With DFT-r2SCAN, we obtain for IrMgGe [Pnma, No. 62] a states at the Fermi level of 0.36 per eV per atom. With PET-OMAD-S (machine-learned potential), we obtain for YTiPt2 [P4/mmm] a volume of 18.0 Å³/atom. With DFT-r2SCAN, we obtain for Mg6Sb2N [Fm-3m, No. 225] a nearest neighbours (Mg–N) of 2.16 Å and a nearest neighbours (Mg–Sb) of 3.14 Å. Calculations on DyTaO4 [C2/c] with DFT-r2SCAN yield a mean electron effective mass of 1.50 m_e. With r2SCAN+rVV10 shifted to the HSE06 gap, we obtain for FrNa2PS4 [I-42m] a refractive index at 589 nm (across c) of 1.99 and a refractive index at 589 nm (along c) of 1.98. With r2SCAN + spin-orbit coupling, we obtain for C36 Fe2Sc a magnetic anisotropy constant of 0.15 MJ/m³, a magnetic anisotropy energy of 0.021 meV per magnetic atom, a magnetic anisotropy field of 0.43 T, a magnetic hardness parameter of 0.49, a bound on the energy product of 159 kJ/m³ and a spin magnetisation of 0.89 T. Calculations on La3In2Ga3O12 [Ia-3d] with DFT-r2SCAN yield a shear modulus of 65.2 GPa, a Young's modulus of 171 GPa, a Poisson ratio of 0.31, a density of 6.39 g/cm³, a hydrostatic bulk modulus of 149 GPa and a universal anisotropy index of 0.02. Measurements on CoCrGe (P63/mmc) find a volume of 12.43 Å³/atom (300 K, diffraction). Calculations on CoCrGe [P63/mmc, No. 194] with SevenNet-l3i5 (machine-learned potential) yield a volume of 12.4 Å³/atom.